Formula & Symmetry & System & Functional & Remark & Result & measured \\
\hline
ReSbOF$_{10}$ & Cmmm & - & r2SCAN+rVV10 & - & absolute value of eQV_zz/h at the antimony nucleus 185 MHz; frequency of the uppermost Sb NQR line 55.5 MHz; zz component of the O electric-field-gradient tensor in its principal axis system -5.28 ×10²¹ V/m²; electric field gradient asymmetry η at the oxygen nucleus 0.01; absolute value of eQV_zz/h at the oxygen nucleus 3.27 MHz; frequency of the uppermost O NQR line 0.980 MHz & - \\
Sr$_{2}$MgPt$_{2}$In$_{3}$ & Cm & - & r2SCAN & - & spectral width of the hyperbolic regime 0.00 eV; ⟨ε$_{2}$^inter⟩ (800–2500 nm) 31 & - \\
P4/nmm SrHCl(001) on Fm-3m SrS(100), fit 2 & - & - & r2SCAN+rVV10 & - & work per unit area to separate the interface into two free surfaces 0.254 J m-2; smallest cross-interface atomic separation 3.16 Å; dipole-induced potential shift at the interface 0.0729 eV & - \\
ordered CdSe$_{0.25}$S$_{0.75}$ & R3m & - & r2SCAN and r2SCAN+rVV10 & signs depend on the cell's orientation & EO coefficient r33 -3.90 pm/V; EO coefficient r22 -2.67 pm/V; EO coefficient r13 1.71 pm/V; EO coefficient r51 1.70 pm/V & - \\
monoclinic Ag$_{2}$CO$_{3}$ & - & uniaxially strained by -1% along [001] & r2SCAN & - & strain energy per atom 0.189 meV per atom; axial stress under uniaxial loading (tensile positive) -0.363 GPa & - \\
PdTe$_{4}$ & C2/c & - & r2SCAN+rVV10 & - & volume per atom 30.5 Å^3/atom & - \\
TlBaAg$_{2}$Te$_{4}$ & I4mm & - & r2SCAN+rVV10 & - & formation enthalpy -0.66 eV per atom & - \\
Mo$_{2}$Ni$_{8}$Pd & C2/m & - & r2SCAN & - & zz component of the Mo electric-field-gradient tensor in its principal axis system 1.17 ×10²¹ V/m²; electric field gradient asymmetry η at the molybdenum nucleus 0.99; absolute value of eQV_zz/h at the molybdenum nucleus 0.621 MHz; frequency of the uppermost Mo NQR line 0.165 MHz; zz component of the Pd electric-field-gradient tensor in its principal axis system 1.80 ×10²¹ V/m²; electric field gradient asymmetry η at the palladium nucleus 0.93 & - \\
In$_{0.125}$Ga$_{0.875}$As$_{0.1875}$P$_{0.625}$Sb$_{0.1875}$/GaAs heterostructure grown on GaAs(001) & - & - & HSE06+SOC & - & CBO (GaAs relative to In$_{0.125}$Ga$_{0.875}$As$_{0.1875}$P$_{0.625}$Sb$_{0.1875}$) -0.240 eV; VBO (In$_{0.125}$Ga$_{0.875}$As$_{0.1875}$P$_{0.625}$Sb$_{0.1875}$ relative to GaAs) 0.00368 eV; calculated E$_{g}$(In$_{0.125}$Ga$_{0.875}$As$_{0.1875}$P$_{0.625}$Sb$_{0.1875}$) 1.54 eV; calculated E$_{g}$(GaAs) 1.30 eV & - \\
YbRh$_{6}$P$_{4}$ & P$\bar{6}$ & - & r2SCAN & - & first-neighbor distance r(Rh–P) 2.29 Å; first-neighbor distance r(Yb–P) 2.90 Å & - \\
NaCuTe & P4/nmm & - & HSE06 & - & high-frequency dielectric constant ε$_{∞}$ 6.85; refractive index (RI) 2.62; birefringence 0.223; normal-incidence reflectance below the band gap 0.200; electronic polarizability 10.7 Å³ per formula unit & - \\
CaMgB$_{14}$ (011) & Imma & CaB$_{2}$ termination above 2 B, from the bulk band edges & HSE06 & - & surface EA 3.42 eV & - \\
Sr2Cu3AlGe4 & P-4m2 & - & r2SCAN & - & interband imaginary permittivity ε″ at 3 eV 15; interband imaginary permittivity ε″ at 5 eV 7.8 & - \\
Ba$_{2}$In$_{2}$O$_{5}$ & P4/mmm & - & r2SCAN & - & volume per atom 16.5 Å^3/atom & Ba2In2O5 (Ima2): volume 16.97 Å³/atom (diffraction) \\
CsInNpBr$_{6}$ & P312 & - & HSE06 & - & calculated smallest direct band-gap energy E$_{g}$,dir 1.89 eV & - \\
high tridymite (SiO$_{2}$) & - & (10$\bar{1}$0) slab & r2SCAN & - & surface energy γ 1.81 J m-2 & SiO2 (quartz, P3121): surface energy 1.03 J/m² (single crystal, (10-10) face, fracture surface energy) \\
MnHfBr6 & P-31c & - & r2SCAN+U+rVV10 & - & 1D u$_{rms}$(Mn) at 0 K 0.055 Å; 1D u$_{rms}$(Hf) at 0 K 0.038 Å; 1D u$_{rms}$(Br) at 0 K 0.051 Å & - \\
MgSe$_{2}$(110) with a Ni(111) overlayer & - & - & r2SCAN+rVV10 with HSE06 band edges & this method failed a lab check: a barrier's change between two metals on one substrate & n-type SBH 1.48 eV; p-type SBH 1.19 eV & - \\
Rb$_{2}$Mg$_{5}$Pb$_{3}$ & I4/mmm & - & r2SCAN & - & average Bader volume of Rb 34.4 Å³; average Bader volume of Mg 9.8 Å³; average Bader volume of Pb 64.8 Å³ & - \\
Ti5N2 & C2/c & - & r2SCAN & metallic, and in good metals electrons carry most of the heat & B/G 1.90; longitudinal sound velocity 8.04 km s⁻¹; shear wave velocity 4.47 km s⁻¹; mean acoustic wave velocity 4.98 km s⁻¹; Debye temperature (Θ$_{D}$) 629 K; glass limit of κ$_{lat}$ 1.7 W/m·K & - \\
Zr$_{4}$PSe$_{5}$ & C2/m & neutral Zr monovacancy, under Zr-rich conditions, 4i site with fractional coordinates 0.5, 0, 0.77 & r2SCAN & - & defect formation energy 3.20 eV & - \\
SrAg$_{2}$Ga & R$\bar{3}$m & - & HSE06 & - & softest optical mode frequency at q = 0 (negative if unstable) 44.35 1/cm & - \\
NbFe$_{2}$Pd$_{9}$ & P4/mmm & - & r2SCAN & not the ground state & electronic DOS in a window of about ±0.4 eV centered on the Fermi energy 0.642 states/eV per atom; degree of spin polarisation around E$_{F}$ -41.51 %; highest spin moment of any atom 3.569 Bohr magnetons & - \\
CaYPdGa & Amm2 & - & r2SCAN & - & volume per atom 23.7 Å^3/atom & - \\